Computed values

r2SCAN+rVV10 gives C5H10N2O6 [P21] a B/G of 3.63, a longitudinal speed of sound of 3.69 km s⁻¹, a v_t of 1.65 km s⁻¹, an average acoustic velocity of 1.87 km s⁻¹, a Debye temperature of 272 K and a minimum lattice thermal conductivity of 0.93 W/m·K.
r²SCAN gives Al2NiCo [P4/mmm] a Curie transition temperature of 231 K, a mean-field transition temperature T_MF of 310 K, a Curie–Weiss temperature of 310 K and a magnon bandwidth of 424 meV. When Co0.50Ni0.50Al (alloy, Pm-3m) is measured, the Curie-Weiss temperature is -266 K (Curie-Weiss fit with temperature-independent term, magnetic susceptibility).
r²SCAN predicts that BiGa2AlB4O12 [C2] (T = 300 K) has a κ_lat (a axis) of 6.2 W/m·K, a lattice thermal conductivity along [010] of 6.5 W/m·K and a κ_L along c of 6.4 W/m·K.
r²SCAN gives GaRh4Ca2As3 [P-4m2] an absolute value of the nuclear quadrupole coupling constant of gallium of 21.6 MHz and a highest Ga NQR frequency of 10.8 MHz.
HSE predicts that YInS2 [R-3m] has a calculated min. direct gap of 2.79 eV, a density ρ of 4.31 g/cm^3 and an energy relative to competing phases of 63 meV atom⁻¹.
r²SCAN predicts that SrAl2O4 [C2] has a volume of 13.8 A^3/atom. Experiment gives SrAl2O4 (P21) a volume of 13.71 Å³/atom (diffraction).
r2SCAN+rVV10 predicts that TiAuCsSe3 [C2/m] has a hull distance of 29 meV atom⁻¹, a cohesive energy (E_coh) of 4.01 eV per atom, a density ρ of 5.47 g/cm^3 and an E_form (SOC) of -1.065 eV per atom.
r²SCAN predicts that Hf10Ge7 [P-31m] has a volume-normalized absorption cross section of a small nanosphere in water (400–700 nm) of 13 μm²/μm³ and a volume-normalized absorption cross section of a small nanosphere in water (700–1350 nm) of 6.1 μm²/μm³.
r²SCAN gives CaAu4Ga2 [I4/mmm] an Au 5d PDOS per atom integrated over occupied states of 9.7, a mean energy of the filled gold 5d states measured from the Fermi level of -4.97 eV, a Ga 4s PDOS per atom integrated over occupied states of 1.3, a mean energy of the filled gallium 4s states measured from the Fermi level of -6.92 eV, a Ga 4p PDOS per atom integrated over occupied states of 2.5 and a mean energy of the filled gallium 4p states measured from the Fermi level of -4.30 eV.
GW (G₀W₀@r2SCAN) gives TaY3O7 [C2221] a calculated min. direct gap of 6.11 eV, a QP renormalization factor Z_VBM of 0.77, a quasiparticle residue at the bottom of the conduction band of 0.81, a calculated band gap with SOC of 5.76 eV and a calculated direct band gap with SOC of 6.00 eV.
r²SCAN gives KZn4Sb3O12 [R3] a V_zz at the K nucleus of 1.65 ×10²¹ V/m², an EFG asymmetry parameter η at the K site of 0.00, an absolute value of the nuclear quadrupole coupling constant of potassium of 2.40 MHz, a highest K NQR frequency of 1.20 MHz, a V_zz at the Sb nucleus of -5.00 ×10²¹ V/m² and an EFG asymmetry parameter η at the Sb site of 0.78.
HSE predicts that C12H12N2O2S2 [P-1] has a calculated E_g of 4.13 eV.